First-principles data

r2SCAN+rVV10 run on tetragonal MgIn₂SnAs₄ [I4̄2m], T/K = 600 finished: median heat-carrier MFP = 130 nm, median v_g (heat carriers) = 2.1 km s⁻¹, median lifetime of heat-carrying phonons = 51 ps
r2SCAN+rVV10 with HSE06 band edges run on tetragonal Zn₂SnSe₄ [I4̄], substitutional nitrogen impurity at the selenium site (N_Se) (remark: further charges may be stable) finished: ZPL energy for electron capture by the 0 charge state = 1.07 eV, lattice relaxation energy for electron capture by the 0 charge state = 0.33 eV, average phonon energy for electron capture in charge state 0 = 29 meV, HR factor S, lower limit (e⁻ capture, charge state 0) = 11.4, classical ΔE_b for nonradiative electron capture at charge 0 = 0.42 eV, luminescence peak if a centre of charge 0 captures an electron radiatively = 0.74 eV
PBE0 run on ferroelectric orthorhombic HfO₂, vacancy on the oxygen sublattice (V_O) finished: charge-state transition level (2+/1+) referenced to the VBM = 4.11 eV, charge-state transition level (1+/0) referenced to the VBM = 4.26 eV, charge-state transition level (0/1-) referenced to the VBM = 5.73 eV, charge-state transition level (1-/2-) referenced to the VBM = 5.92 eV
r2SCAN+rVV10 with HSE06 band edges run on tetragonal RuIn₃ (001) covered by orthorhombic CaSO₄ (010) finished: band offset VBM(film) − VBM(substrate) = -4.49 eV, band offset CBM(film) − CBM(substrate) = 3.17 eV
HSE06, as a correction to r2SCAN+rVV10 run on tetragonal MgAl₂Te₄ (100) [I4̄], against: water (remark: about 0.4 eV less on a face of like energy) finished: surface HSE06-calculated ionization energy (IE) = 6.69 eV, E_vac − E_C (HSE06) = 3.75 eV
r2SCAN with HSE06 band edges run on CuSi2P3 [Cc], Tb-for-Cu substitution, at the allowed chemical potentials that minimize its formation energy (remark: further charges may be stable) finished: defect formation energy at mid-gap = 3.48 eV
r2SCAN with HSE06 band edges run on rhombohedral CsSbF₆ [R3̄], substitutional germanium impurity at the antimony site (Ge_Sb) (remark: further charges may be stable) finished: charge-state transition level (0/1-) referenced to the VBM = 4.31 eV, charge-state transition level (0/1-) under the CBM = 3.54 eV
HSE06+SOC run on orthorhombic Ba₂Al₂O₅ [Imma], electron carriers finished: Seebeck coefficient (1e+18 cm⁻³ doping, 300 K) = -393 uV/K, Seebeck coefficient (1e+19 cm⁻³ doping, 300 K) = -204 uV/K, Seebeck coefficient (1e+20 cm⁻³ doping, 300 K) = -65 uV/K
HSE06+SOC run on cubic Pd₃TlH [Pm3̄m], valence-band holes finished: Seebeck coefficient (1e+18 cm⁻³ doping, 300 K) = 8 uV/K, Seebeck coefficient (1e+19 cm⁻³ doping, 300 K) = 8 uV/K, Seebeck coefficient (1e+20 cm⁻³ doping, 300 K) = 8 uV/K, Seebeck coefficient (1e+21 cm⁻³ doping, 300 K) = 8 uV/K
rigid-ion Morse (force field) run on tetragonal Li₂BaSiO₄ [I4̄2m] finished: mean atomic volume = 12.4 Å3/atom [expt.: Li2BaSiO4 (P63cm): volume = 12.55 Å³/atom (298 K, diffraction)]
r2SCAN run on TiW [P21/m] finished: width of the hyperbolic region = 0.00 eV, average interband contribution to Im(ε) in the 800–2500 nm range = 52
r2SCAN+rVV10 with HSE06 band edges run on F-43m BeSe(100) on R-3c Al2O3(11-23), fit 2 finished: band offset VBM(film) − VBM(substrate) = 3.47 eV, band offset CBM(film) − CBM(substrate) = -1.39 eV